First-principles data

Ta4S9Cl8 [I4mm]
functional: r2SCAN+rVV10
theoretical min. direct gap (incl. SOC): 1.44 eV

MgHgTe2 [P3m1]
functional: r2SCAN+rVV10
theoretical min. direct gap (incl. SOC): 0.40 eV

Zn3Ga2Te6 [C2]
functional: r2SCAN+rVV10
theoretical min. direct gap (incl. SOC): 0.94 eV
measured: Zn3Ga2Te6 (alloy, F-43m): band gap = 1.53 eV (300 K, handbook value)

HgAsCl3 [P21/c]
functional: r2SCAN+rVV10
theoretical min. direct gap (incl. SOC): 2.52 eV

BaHfS3 [R-3c]
functional: DFT-r2SCAN
theoretical min. direct gap (incl. SOC): 1.41 eV

TlTiVO6 [P42nm]
functional: DFT-r2SCAN
theoretical min. direct gap (incl. SOC): 0.91 eV

Rb3Sn2Br4Cl3 [Imm2]
functional: r2SCAN+rVV10
theoretical min. direct gap (incl. SOC): 1.65 eV

CsRbTe5 [Cm]
functional: r2SCAN+rVV10
theoretical min. direct gap (incl. SOC): 0.79 eV

CsTlZrF6 [P312]
functional: DFT-r2SCAN
theoretical min. direct gap (incl. SOC): 5.42 eV

SrLa2SnO6 [R-3]
functional: DFT-r2SCAN
theoretical min. direct gap (incl. SOC): 4.91 eV

Ca3PtSb2 [Pnma]
functional: r2SCAN+rVV10
theoretical min. direct gap (incl. SOC): 0.14 eV

PbHg3Br8 [C2/m]
functional: r2SCAN+rVV10
theoretical min. direct gap (incl. SOC): 1.95 eV